Benchmark for A15 V3Ga

### Density
| source | value | notes |
|---|---|---|
| lab | 6.64 g/cm³ | x-ray lattice parameters |
| lab | 6.6 g/cm³ | A15 (Cr3Si type) |
| PBE | 6.738 g/cm³ | calculated |
| r2SCAN | 6.859 g/cm³ | calculated |
| PBEsol | 7.016 g/cm³ | calculated |

### Lattice constant a
| source | value | notes |
|---|---|---|
| lab | 4.818 Å | - |
| lab | 4.816 Å | A15 |
| lab | 4.817 Å | A15 |
| lab | 4.82 Å | powder |
| PBE | 4.787 Å | calculated |
| PBE0 | 4.896 Å | calculated |
| PBEsol | 4.723 Å | calculated |
| HSE06 | 4.895 Å | calculated |
| vdW-DF2 | 4.866 Å | calculated |
| LDA | 4.672 Å | calculated |
| r2SCAN+rVV10 | 4.798 Å | calculated |
| r2SCANh | 4.863 Å | calculated |
| B3LYP | 4.921 Å | calculated |
| r2SCAN | 4.759 Å | calculated |
| MS2 | 4.772 Å | calculated |
| r2SCAN0 | 4.922 Å | calculated |
| SCAN | 4.798 Å | calculated |
| optB86b-vdW | 4.747 Å | calculated |

### Band gap
| source | value | notes |
|---|---|---|
| lab | 0 eV | β, Cr3Si type, a metal, no gap |
| GW (G0W0@PBEsol) | 0.00 eV | calculated |
| WC | 0.00 eV | calculated |
| PBE | 0.00 eV | calculated |
| mBEEF | 0.00 eV | calculated |
| AM05 | 0.00 eV | calculated |
| HSE06 | 0.00 eV | calculated |
| LDA | 0.00 eV | calculated |
| MS2 | 0.00 eV | calculated |
| PBEsol+DMFT | 0.00 eV | calculated |
| optPBE-vdW | 0.00 eV | calculated |
| GAM | 0.00 eV | calculated |
| r2SCAN | 0.00 eV | calculated |
| rVV10 | 0.00 eV | calculated |
| PBEsol | 0.00 eV | calculated |

### Debye temperature
| source | value | notes |
|---|---|---|
| lab | 310 K | A15, calorimetric |
| lab | 302 K | calorimetric |
| r2SCAN0 | 494 K | calculated |
| r2SCAN | 439 K | calculated |
| r2SCAN+D3 | 441 K | calculated |
| B3LYP | 443 K | calculated |
| LAK | 472 K | calculated |
| HSE06 | 475 K | calculated |
| optB88-vdW | 180 K | calculated |
| revPBE+D3 | 315 K | calculated |
| SCAN | 438 K | calculated |
| PBEsol | 242 K | calculated |
| PBE0 | 482 K | calculated |
| vdW-DF3-opt2 | 215 K | calculated |
| optB86b-vdW | 218 K | calculated |
| r2SCANh | 480 K | calculated |